Computed values

With r2SCAN+rVV10, we obtain for Ag2ScSbO5 (I4/mmm) a volume of 15.5 Å³/atom.
With MACE-MPA-0 (machine-learned potential), we obtain for Mo8Al3B (P422) a volume of 14.5 Å³/atom.
With r2SCAN, we obtain for HfZr2Ir (I-42m) a volume of 20.6 Å³/atom.
With PBEsol, we obtain for Mn3HgS2Se2 (R3m) a volume of 23.9 Å³/atom.
Calculations on In2SiSTe2 (P3m1) with HSE06 yield a volume of 26.9 Å³/atom.
Calculations on Pt2Ni2GeSi (P4mm) with r2SCAN-L yield a volume of 13.4 Å³/atom.
Calculations on Sr3SbBO3 (P63/mmc) with r2SCAN yield a volume of 21.1 Å³/atom.
Calculations on Ti2TaCu6 (P6/mmm) with r2SCAN yield a volume of 13.2 Å³/atom.
Calculations on KLaTiOF6 (P21) with r2SCAN yield a volume of 14.8 Å³/atom.
With r2SCAN, we obtain for RbBiSiS4 (P21/c) a volume of 27.3 Å³/atom. When RbBiSiS4 (P21/c) is measured, the volume is 26.63 Å³/atom (153 K, diffraction).
Calculations on Y5Si3C (P63/mcm) with r2SCAN yield a volume of 22.2 Å³/atom.
With r2SCAN, we obtain for Ni5CuZn2 (Pbam) a volume of 11.1 Å³/atom.